Computed values

According to PET-OMAD-S (machine-learned potential), SbAsN₆ (R3) (+1.5% uniaxial deformation along [112̄0]) has a strain energy per atom of 0.539 meV/atom and a uniaxial stress (+ tensile, − compressive) of 1.095 GPa.

At the r²SCAN level, the (0 1 3) surface of Y₂Co₂Cu (Immm) shows a vacuum work function of 3.3 eV.

At the r²SCAN level, Ba3BeO4 (R-3c) shows a calculated Eg^dir of 3.39 eV.

According to HSEsol, pyrochlore ytterbium titanate has a cell volume per atom of 11 Å^3/atom. In the lab, Yb2Ti2O7 (Fd-3m) shows a volume of 11.68 Å³/atom (diffraction).

According to r2SCAN+rVV10, C5H6O2S3Se (P21/c) has an average Bader charge of C of -0.22 e, an average Bader charge of H of 0.12 e, an average Bader charge of O of -1.37 e, an average Bader charge of Se of -0.01 e and an average Bader charge of S of 1.05 e.

At the r²SCAN level, platinum(II) sulfide (P4₂/m) shows a n(Pt 5d) per atom summed over filled states of 8.7, a centre of gravity of the occupied Pt 5d states with respect to the top of the valence band of -2.89 eV, a n(S 3p) per atom summed over filled states of 4.4 and a centre of gravity of the occupied S 3p states with respect to the top of the valence band of -4.85 eV.

At the r2SCAN with HSE06 band edges level, a F-site vacancy (V_F) in RbSbBrF₃ (P1̄) (2i Wyckoff site with reduced coordinates (0.22, 0.26, 0.7)) shows a no. of unpaired e⁻ (charge +1) of 0.00, a no. of unpaired e⁻ (charge 0) of 1 and a no. of unpaired e⁻ (charge -1) of 0.00.

According to r²SCAN, La₃SiO₂N₃ (Fmm2) (remark: has imaginary modes) has a min. phonon freq. (imag. as negative) of -92 cm-1, an ω_max of 915 cm-1 and an ωLO,max at Γ of 912 cm-1.

According to r2SCAN+U, ZnFeGaO₄ (Imma) (T/K = 300) has a κph of 20 W/(m·K), an isotopically pure lattice thermal conductivity of 21 W/(m·K), a lattice thermal conductivity at a crystallite size of 100 nm of 8.6 W/(m·K), a phononic thermal diffusivity of 6.7 mm²/s, a ρc_v of 3.01 MJ/(m³ K) and a heat-capacity-weighted anharmonic phonon linewidth as a percentage of frequency of 1.7.

According to r²SCAN, GaTi₅S₈ (C2/m) has a formation enthalpy of -1.4 eV atom⁻¹.

According to r2SCAN+rVV10, C₁₈H₁₇F₃N₂ (P1̄) has a cell volume per atom of 10 Å^3/atom.

According to r2SCAN+rVV10, Ce₄N₂Te₃ (Pnma) has a VBM offset between the two spin channels of 0.75 eV and an E_CBM(opposite spin) − E_CBM of 0.12 eV.